Calculated properties

According to PBEsol, IrRhNiAl3 (P4mm, #99) (remark: without LO-TO splitting) has a highest optical phonon frequency at Γ of 418 cm^-1. At the rVV10 level, Pt2Cu (P-3m1, #164) shows a formation enthalpy of -0.09 eV per atom. According to PBEsol with the coupling to phonons, CaCuSi (P63/mmc) has a γ of 9.45 mJ/(mol K²). At the r2SCAN+U fit to orders level, LiFe2AsO6 (Pmn2_1, #31) (transition: Néel) shows a paramagnetic Curie temperature θp by total-energy mapping of magnetic orders of -487 K, a magnon band width W_mag (fit to spin configurations) of 50 meV and a magnon velocity from energy mapping of 19.4 km s⁻¹. According to r2SCAN+rVV10, RuPo2 (R3) has a crystal density of 10.49 g cm⁻³, an atomization energy per atom of 3.88 eV per atom and an electronic density of states at the Fermi level N(EF) of 0.31 per eV per atom. At the HSE06@PBE level, Si5C3Ge2 (C2, #5) shows a calculated widest gap in the density of states around EF of 1.150 eV and a calculated HOMO-LUMO energy gap ΔEHL of 1.150 eV. According to HSE06, Sr2(BH4)I3 (P3m1) has a calculated band gap of 4.11 eV. According to r2SCAN, NpHS (P-6m2, #187) has a formation enthalpy of -1.57 eV per atom. According to r2SCAN, Ca9Si3Sb2 (I-4m2, #119) has a magnetic moment per atom of 0.00 μB/atom. According to HSE06, VO2(OH) (Cc) has a calculated direct band gap of 3.91 eV. Measurements on NbC (Fm-3m) find a bulk modulus of 296 GPa. At the PBEsol level, B1 niobium monocarbide shows a bulk modulus B of 322 GPa. Measurements on ThAs2 (P4/nmm) find a volume of 23.86 Å³/atom (diffraction). At the r2SCAN+rVV10 level, ThAs2 (thorium diarsenide) (I4/mmm, #139) shows a volume of 23.9 Å³ per atom. At the PET-OMAD-S (machine-learned potential) level, Al2PSb (P-4m2, #115) shows a Hill shear modulus of 33.17 GPa, a Young's modulus (Voigt–Reuss–Hill average) of 85.02 GPa, a C11 of 116.0 GPa, a C12 of 30.33 GPa, a C13 of 48.90 GPa and a C33 of 95.70 GPa. Measurements on BaHf(BO3)2 (R3c) find a volume of 13.00 Å³/atom (295 K, diffraction). According to r2SCAN, BaHf(BO3)2 (R-3c, #167) has a volume of 13.0 Å³ per atom. According to r2SCAN, V2Sb (I4/mmm, #139) has a formation enthalpy of -0.28 eV per atom. According to r2SCAN, Ti3SiC2 (P63/mmc) has a formation enthalpy of -0.93 eV per atom.